Simulation summary

With DFT-PBEsol, we obtain for Pd5Ni7 (C2/m, No. 12) a DOS within ~0.4 eV of EF of 1.520 states/eV per atom, a near-EF spin polarization of -62.60 % and a highest spin moment of any atom of 0.800 μB.

Calculations on a neutral Mo interstitial in MoSn3S4Te4 (Cm) (24-atom cell) with AM05 yield a DOS within ~0.4 eV of EF of 0.373 states/eV per atom.

With r²SCAN-L, we obtain for Mg8Pt4Pd2ZnIn (P2/m) a DOS within ~0.4 eV of EF of 0.313 states/eV per atom.

Calculations on Nb2MoRu9 (P-3m1, No. 164) with DFT (r2SCAN) yield a DOS within ~0.4 eV of EF of 1.012 states/eV per atom, a max. Γ phonon freq. (computed cell) of 222.2 cm-1 and a ΔE_mix vs. Pm-3m NbRu3 and Pm-3m MoRu3 of -1.920 meV atom⁻¹.

With DFT (r2SCAN), we obtain for a neutral Ga-on-La antisite in LaAu2GaSi (P4/nmm) (40-atom cell) a DOS within ~0.4 eV of EF of 0.376 states/eV per atom.

With r²SCAN+SOC, we obtain for substitutional titanium on the zirconium site (site 3 of 3) in Zr5C3N2 (C2/m, No. 12) (1-in-15 replacement) a DOS within ~0.4 eV of EF of 0.230 states/eV per atom.

Calculations on ScAg8Zn4 (C2/m, No. 12) with TM yield a DOS within ~0.4 eV of EF of 0.436 states/eV per atom.

Calculations on La3TiSb5 (P63/mcm) with LAK (remark: doubtful) yield a DOS within ~0.4 eV of EF of 0.368 states/eV per atom.

With DFT (r2SCAN), we obtain for HfNbO4 (P-42_1m, No. 113) a DOS within ~0.4 eV of EF of 0.567 states/eV per atom.

Calculations on YbMnSb2 (P4/nmm, No. 129) (up-up-down-down antiferromagnetic order) with rVV10+SOC (remark: 4f moments left out) yield a DOS within ~0.4 eV of EF of 0.605 states/eV per atom, a highest spin moment of any atom of 2.954 μB, a maximum absolute m_orb over all atomic sites of 0.053 μB and an E − E(FM start) of -82.54 meV per Mn atom. In the lab, YbMnSb2 (orthorhombic Pnma) shows an ordered moment of 3.17 μB (single crystal, for Mn, single-crystal neutron diffraction).

Calculations on Nb substituting for Si in fluorite-type CoSi2 (Fm-3m) (1 in 16) with r²SCAN+SOC yield a DOS within ~0.4 eV of EF of 0.367 states/eV per atom.

With HSE06+D3(BJ), we obtain for a neutral missing sulfur atom (site 6 of 7) in Ta2W2S7Te (P1, No. 1) (24-atom supercell) a DOS within ~0.4 eV of EF of 0.233 states/eV per atom.